## LaMoN3 (R3c, #161)
r2SCAN meta-GGA results
bulk modulus: 151 GPa

## BiIn2Te2 (R-3m, #166)
r2SCAN+rVV10 results
density: 6.44 g/cm³
energy above competing phases: 21 meV/atom
cohesive energy: 2.91 eV/atom
states at Fermi level: 0.02 per eV per atom

## FeNiU (Imma, #74)
r2SCAN meta-GGA results
net moment: 0.2 μB per atom

## Ga2GeO5 (C2/m, #12)
r2SCAN meta-GGA results
volume: 12 Å³ per atom

## rock-salt CsH (Fm-3m)
r2SCAN meta-GGA results
volume: 32 Å³ per atom
observed: volume 32.40 Å³/atom (diffraction)

## alpha-SnO (P4/nmm), sheet, 2 layers
DFT-LDA results
cleavage energy: 0.5 J/m²

## Br3K (P3121, #152)
r2SCAN+rVV10 results
net moment: 0.0 μB per atom

## zinc-blende InP (F-43m, #216), -1.5% [111] uniaxial strain, lateral dimensions fixed
HSE06 hybrid DFT results
calculated smallest direct gap: 1.342 eV
observed: unstrained InP (zinc blende, F-43m): band gap 1.34 eV (300 K)